Measured properties

According to lab measurements, Na2Pr4Cl9O2 (P21/m, 34 atoms per cell, diffraction) has a cell volume of 828 Å³.